Calculated properties

La₂ZrS₅ (Pnma, no. 62)
functional: vdW-DF2
volume: 24.0 Å^3/atom
expt.: volume = 21.71 Å³/atom (100 K, diffraction)

LiHgPuO5 (C2/c)
functional: DFT (r2SCAN)
volume: 14.6 Å^3/atom

NaInP2S6 (Fdd2)
functional: r2SCAN+rVV10
volume: 24.6 Å^3/atom

orthorhombic Ca₂Si
functional: r2SCAN+rVV10
volume: 27.3 Å^3/atom

Ba₂OTe (P4/nmm, no. 129)
functional: DFT (r2SCAN)
volume: 32.3 Å^3/atom
expt.: volume = 31.49 Å³/atom (200 K, diffraction)

TaZrAl4 (F-43m)
functional: DFT (r2SCAN)
volume: 16.5 Å^3/atom

Y₃Zn₃Al₈ (Immm, no. 71)
functional: DFT (r2SCAN)
volume: 18.7 Å^3/atom

Fe₅B₂Ga (I4/mcm, no. 140)
functional: DFT (PBEsol)
volume: 9.9 Å^3/atom

ZrGeO4 (Pmmm)
functional: DFT (r2SCAN)
volume: 11.3 Å^3/atom
expt.: ZrGeO4 (I41/a): volume = 10.41 Å³/atom (diffraction)

AlRhO4 (I41md)
functional: DFT (r2SCAN)
volume: 9.7 Å^3/atom

MgTiN2 (Pnma)
functional: DFT (r2SCAN)
volume: 11.4 Å^3/atom

GaZr₃N₅ (C2/m, no. 12)
functional: DFT (r2SCAN)
volume: 13.0 Å^3/atom

Sr2BiGeSe5 (Cmc21)
functional: r2SCAN+rVV10
volume: 27.7 Å^3/atom

Heusler Ru2MnGa (Fm-3m)
functional: rMS-RPBEl
remark: not the ground state
volume: 13.1 Å^3/atom

AlGaSi2O6 (P31m)
functional: MACE-MPA-0+D3(BJ) (machine-learned potential)
volume: 11.4 Å^3/atom

RbHg₄P₂Bi (R3̄m, no. 166)
functional: DFT (PBEsol)
volume: 28.0 Å^3/atom

MnV(PO₄)₂(OH)₂ (P1̄, no. 2)
functional: r2SCAN+U
volume: 10.3 Å^3/atom

hexagonal ReB₂
functional: vdW-DF-cx
volume: 9.1 Å^3/atom
expt.: volume = 9.08 Å³/atom (diffraction)

Co₄Pt₅Cu (P4/mmm, no. 123), +2% biaxial strain in the (001) plane
functional: DFT (r2SCAN)
volume: 13.6 Å^3/atom

Ba2CN2Cl2 (C2/m)
functional: hybrid DFT (HSE06)
volume: 25.0 Å^3/atom

Ca₄Mg₃ (R3̄, no. 148)
functional: DFT (r2SCAN)
volume: 32.9 Å^3/atom

C2H12CuN8O8 (C2/c)
functional: r2SCAN+rVV10
volume: 8.7 Å^3/atom
expt.: volume = 9.35 Å³/atom (293 K, diffraction)

Y₄Mg₅ (I4/mmm, no. 139)
functional: DFT (r2SCAN)
volume: 27.7 Å^3/atom

La₄Sc (R3̄m, no. 166), at 2 GPa
functional: hybrid DFT (HSE06)
volume: 33.3 Å^3/atom

TaWC₂ (Imm2, no. 44)
functional: DFT (r2SCAN)
volume: 10.9 Å^3/atom

Cs₂CO₃ (Pnma, no. 62)
functional: DFT (r2SCAN)
volume: 21.9 Å^3/atom
expt.: Cs2CO3 (P21/c): volume = 21.21 Å³/atom (diffraction)

Mg₃Co₉Si₁₆O₃₉(CN)F₉ (P1, no. 1)
functional: r2SCAN+U+rVV10
volume: 11.8 Å^3/atom

KNa₂SbO₄ (I4̄2m, no. 121)
functional: r2SCAN+D3(BJ)
volume: 15.8 Å^3/atom

Cs₂MgPb (Cmcm, no. 63)
functional: SOGGA
volume: 46.0 Å^3/atom

HoMn12 (I-4m2)
functional: DFT (r2SCAN)
volume: 15.8 Å^3/atom

W2CoNiP4 (P-3m1)
functional: DFT (r2SCAN)
volume: 13.2 Å^3/atom

MgHgS₂ (P4̄m2, no. 115)
functional: r2SCANh
volume: 24.1 Å^3/atom